| Formula | Space group | Method | Result | measured |
|---|---|---|---|---|
| Nb3SBr6Cl | P3m1 | hybrid DFT (HSE06) | computed minimum direct energy gap 1.61 eV; computed band gap with SOC 1.61 eV | - |
| Cs2TlCdGaTe4 | P212121 | hybrid DFT (HSE06) | computed minimum direct energy gap 2.19 eV; mass per unit volume 5.17 g/cc; signed distance to the hull of all other phases (positive above) 11 meV atom⁻¹ | - |
| Cs2Al2O(AsO4)2 | P-1 | hybrid DFT (HSE06) | computed minimum direct energy gap 5.97 eV; computed band gap with SOC 5.93 eV | - |
| PbCrPuO6 | P-31c | DFT (r2SCAN) | computed minimum direct energy gap 0.56 eV; computed band gap with SOC 0.39 eV | - |
| RhOF | P21 | DFT (r2SCAN) | computed minimum direct energy gap 0.37 eV | - |
| Ba2Mn(OH)6 | P21/c | hybrid DFT (HSE06) | computed minimum direct energy gap 3.96 eV | - |
| monoclinic KClO3 | P21/m | HSE06+D3 | computed minimum direct energy gap 7.30 eV | band gap = 8.0 eV (reflection and photoemission yield spectra) |
| BaGa2I4 | C2/m | hybrid DFT (HSE06) | computed minimum direct energy gap 2.98 eV; computed band gap with SOC 2.86 eV; computed lowest direct energy gap with spin–orbit effects 2.88 eV | - |
| Al2Se2ICl | Cm | r2SCAN+rVV10 | computed minimum direct energy gap 2.38 eV; computed band gap with SOC 2.28 eV | - |
| SrCu2O4 | P4/mnc | hybrid DFT (HSE06) | computed minimum direct energy gap 3.49 eV; mass per unit volume 4.68 g/cc; signed distance to the hull of all other phases (positive above) 83 meV atom⁻¹ | - |
| Li2HgSiTe4 | I-42m | HSE06+D3 | computed minimum direct energy gap 1.74 eV; computed band gap with SOC 1.45 eV; mass per unit volume 5.54 g/cc; signed distance to the hull of all other phases (positive above) 23 meV atom⁻¹ | - |
| SrSn3O4 | P-62c | hybrid DFT (HSE06) | computed minimum direct energy gap 2.35 eV; computed band gap with SOC 2.34 eV; computed lowest direct energy gap with spin–orbit effects 2.34 eV | - |